Computed values

r2SCAN+rVV10 predicts that C₂₀H₁₂N₄S₂Se₂ [P2₁/c, monoclinic] has a mean Bader basin volume (C) of 9.4 Å³, a mean Bader basin volume (H) of 6.4 Å³, a mean Bader basin volume (N) of 16.1 Å³, a mean Bader basin volume (Se) of 27.5 Å³ and a mean Bader basin volume (S) of 25.8 Å³.
vdW-DF2 gives Na₂PbOTe [P4/mmm, tetragonal] a lowest optical phonon at the zone centre (negative if imaginary) of -169.2 cm⁻¹, an onset of strong absorption (10 per μm) of 1.115 eV, a reflectance at 589 nm of 49.43 %, a refractive index at 589 nm of 4.423, an extinction coefficient at 589 nm of 2.362 and a refractive index at 193 nm of 1.387.
DFT-r2SCAN predicts that Ho(SO4)(OH) [P21/c] has an electron effective mass of 1.70 electron masses.
r2SCAN+rVV10 predicts that Ba₂HI₂F [P-4m2, tetragonal] has an electron density of states mass of 0.58 m_e, an effective density of conduction states at 300 K of 1.1e+19 per cm³, a distance to the next conduction band of 0.72 eV, a hole mass of 1.8 m_e, a hole density of states mass of 3.6 m_e and an effective density of valence states at 300 K of 1.7e+20 per cm³.
DFT-r2SCAN predicts that PuCoSn [P-62m, hexagonal] has a mean Bader basin volume (Pu) of 21.3 Å³, a mean Bader basin volume (Co) of 16.7 Å³ and a mean Bader basin volume (Sn) of 22.6 Å³.
DFT-HSE06 gives Na₂Mn₂PdO₆ [C2/m, monoclinic] a calculated least direct gap of 2.66 eV.
DFT-r2SCAN gives TiFeAs [P-62m, hexagonal] a shear modulus of 87 GPa and a Young's modulus of 220 GPa.
Experiment gives unstrained BN (hexagonal, AA' stacking, P63/mmc) a highest zone-centre phonon of 1366 cm⁻¹ (Raman spectroscopy). DFT (LDA) predicts that w-boron nitride (under +3.38% shear between [1-100] and [11-20]) (remark: without LO-TO splitting) has a highest zone-center phonon of 1138 cm⁻¹.
r2SCAN with spin–orbit coupling gives Na₂InAlS₄ [I-4, tetragonal] a valence spin splitting of 0.00 meV and a conduction spin splitting of 0.00 meV.
r2SCAN+rVV10 gives SnMoS₂Se₂ [P-3m1, trigonal] a volume of 21.8 Å³ per atom.
In experiments on WO2 (P21/c), the formation enthalpy is -589.5 kJ/mol (298.15 K). DFT-r2SCAN predicts that monoclinic WO2 [P21/c] has a formation energy of -2.10 eV per atom.
DFT-r2SCAN gives Ag₂CuF₄ [C2/m, monoclinic] an elastic constant (C44) of 4.7 GPa, an elastic constant (C55) of 6.0 GPa, an elastic constant (C66) of 14.7 GPa, an elastic constant (C15) of 12.4 GPa, an elastic constant (C25) of 4.9 GPa and an elastic constant (C35) of 16.1 GPa.
HSE06+BSE gives TlInCl₃ [R3, rhombohedral] ((0001) in-plane biaxial strain of +1.5%, no out-of-plane cell relaxation) a binding energy of the lowest direct exciton of 0.610 eV, an energy of the lowest bright exciton of 2.604 eV and a refractive index at 589 nm with excitons of 2.422.
DFT-PBEsol gives Mg₂YTaO₆ [R3, rhombohedral] (remark: without LO-TO splitting) a highest zone-center phonon of 750 cm⁻¹.
DFT-r2SCAN gives LaRhIr₂B [P4/mmm, tetragonal] an elastic constant (C11) of 364 GPa, an elastic constant (C12) of 132 GPa, an elastic constant (C13) of 124 GPa, an elastic constant (C33) of 313 GPa, an elastic constant (C44) of 51.7 GPa and an elastic constant (C66) of 71.9 GPa.
mBEEF predicts that the (110) surface plane of chalcopyrite GaAlAs₂ [I-42d, tetragonal] (18.0 Å thick) has a surface ionization energy of 5.58 eV.
Experiment gives NbCo2 (Fd-3m) a Young's modulus of 290 GPa (nanoindentation). DFT-PBEsol predicts that cubic Laves phase NbCo₂ has a density of states within about 0.2 eV of the Fermi level of 1.573 states/eV per atom, a shear modulus (Hill average) of 130.3 GPa, a Young's modulus (Hill average) of 335.0 GPa, an elastic constant C11 of 402.1 GPa, an elastic constant C12 of 189.8 GPa and an elastic constant C44 of 149.3 GPa.
r2SCAN+U shifted to the HSE06 gap predicts that Sn3MoF9 [Cc] has a refractive index at long wavelengths of 1.72, an electronic permittivity of 2.94, a refractive index at 589 nm of 1.78, a birefringence at long wavelengths of 0.078, a birefringence at 589 nm of 0.119 and a Abbe number of 14.
r2SCAN+rVV10 gives LiTl₂NpSe₄ [P2/m, monoclinic] a hole mass (at 2° from the normal to the ab plane) of 1.6 m_e, a hole mass (along b) of 2.1 m_e and a hole mass (at 2° from a) of 8.3 m_e.
r2SCAN+rVV10 gives Sr₂CaPd₃Bi₄ [P-4m2, tetragonal] a colour CIELAB (L*) of 66, a colour CIELAB (a*) of 2, a colour CIELAB (b*) of -3 and a colour CIELAB (C*) of 4.
GLLB-SC gives CuPN₂ [I-42d, tetragonal] (+1.6% (100) biaxial strain) an electron effective mass of 0.41 electron masses.
HSE06 with spin–orbit coupling predicts that electrons in Si3As4 [P-43m] has a Seebeck coefficient at 600 K (doping 1e+18 per cm³) of -546 μV/K, a Seebeck coefficient at 600 K (doping 1e+19 per cm³) of -350 μV/K, a Seebeck coefficient at 600 K (doping 1e+20 per cm³) of -170 μV/K and a Seebeck coefficient at 600 K (doping 1e+21 per cm³) of -52 μV/K.
r2SCAN+U predicts that BaSr3Cu8(BO3)8 [P222] has an energy above hull of 24 meV/atom and a density of 4.13 g/cm³.
r2SCAN+rVV10 gives KHgI [P4/nmm] an energy above hull of 103 meV/atom, a cohesive energy of 2.07 eV/atom, a density of 5.45 g/cm³ and a formation energy with spin-orbit coupling of -0.994 eV/atom.